Simulation summary

Compound & Symmetry & Case & measured & Theory & Result \\
\hline
CaLa₂S₄ & Pbam & start: r²SCAN & CaLa2S4 (Th3P4 type, I-43d): band gap = 2.7 eV (powder) & G₀W₀@r2SCAN & least direct gap by G0W0 from r2SCAN 2.65 eV; excess of the least direct gap over the band gap by G0W0 from r2SCAN 0.00 eV \\
Ca3N2 & R-3c & - & Ca3N2 (α, anti-bixbyite, Ia-3): band gap = 1.55 eV & G₀W₀@r2SCAN & least direct gap by G0W0 from r2SCAN 1.94 eV; excess of the least direct gap over the band gap by G0W0 from r2SCAN 0.08 eV \\
CsKS3 & Cmc21 & - & - & G₀W₀@r2SCAN & least direct gap by G0W0 from r2SCAN 3.59 eV; excess of the least direct gap over the band gap by G0W0 from r2SCAN 0.10 eV \\
Cd₂SiTe₄ & I4̄ & - & - & G₀W₀@r2SCAN & least direct gap by G0W0 from r2SCAN 2.10 eV; excess of the least direct gap over the band gap by G0W0 from r2SCAN 0.00 eV \\
Sr₂Mg₃CdAs₄ & Cm & start: r²SCAN & - & G₀W₀@r2SCAN & least direct gap by G0W0 from r2SCAN 2.14 eV; excess of the least direct gap over the band gap by G0W0 from r2SCAN 0.00 eV \\
CaAlTaO₅ & C2/c & - & - & G₀W₀@r2SCAN & least direct gap by G0W0 from r2SCAN 6.48 eV; excess of the least direct gap over the band gap by G0W0 from r2SCAN 0.10 eV \\
Ba₂GaSbO₆ & Fm3̄m & - & - & G₀W₀@r2SCAN & least direct gap by G0W0 from r2SCAN 2.56 eV; excess of the least direct gap over the band gap by G0W0 from r2SCAN 0.00 eV \\
Sr₂HfZrO₆ & P2₁/c & - & - & G₀W₀@r2SCAN & least direct gap by G0W0 from r2SCAN 6.17 eV \\
corundum-type Mg₄Ta₂O₉ & - & start: r²SCAN & - & G₀W₀@r2SCAN & least direct gap by G0W0 from r2SCAN 6.94 eV; excess of the least direct gap over the band gap by G0W0 from r2SCAN 0.00 eV \\
MgHg₂CdS₄ & P4̄m2 & start: r²SCAN & - & G₀W₀@r2SCAN & least direct gap by G0W0 from r2SCAN 1.17 eV; excess of the least direct gap over the band gap by G0W0 from r2SCAN 0.00 eV \\
SrCaZr2O6 & P42mc & start: r²SCAN & - & G₀W₀@r2SCAN & least direct gap by G0W0 from r2SCAN 6.06 eV; excess of the least direct gap over the band gap by G0W0 from r2SCAN 0.05 eV \\
KBaSb & P63/mmc & start: r²SCAN & - & G₀W₀@r2SCAN & least direct gap by G0W0 from r2SCAN 1.36 eV; excess of the least direct gap over the band gap by G0W0 from r2SCAN 0.19 eV \\
InAl3As4 & P-43m & - & - & G₀W₀@r2SCAN & least direct gap by G0W0 from r2SCAN 2.46 eV; excess of the least direct gap over the band gap by G0W0 from r2SCAN 0.03 eV \\
TlZnMoO4(OH) & Pnma & start: r²SCAN & - & G₀W₀@r2SCAN & least direct gap by G0W0 from r2SCAN 4.94 eV; excess of the least direct gap over the band gap by G0W0 from r2SCAN 0.00 eV \\
beta-GaS & - & - & smallest direct gap = 2.79 eV (powder, diffuse reflectance) & G₀W₀@r2SCAN & least direct gap by G0W0 from r2SCAN 3.13 eV; excess of the least direct gap over the band gap by G0W0 from r2SCAN 0.38 eV \\
AgCN & R3m & start: r²SCAN & - & G₀W₀@r2SCAN & least direct gap by G0W0 from r2SCAN 5.91 eV; excess of the least direct gap over the band gap by G0W0 from r2SCAN 0.41 eV \\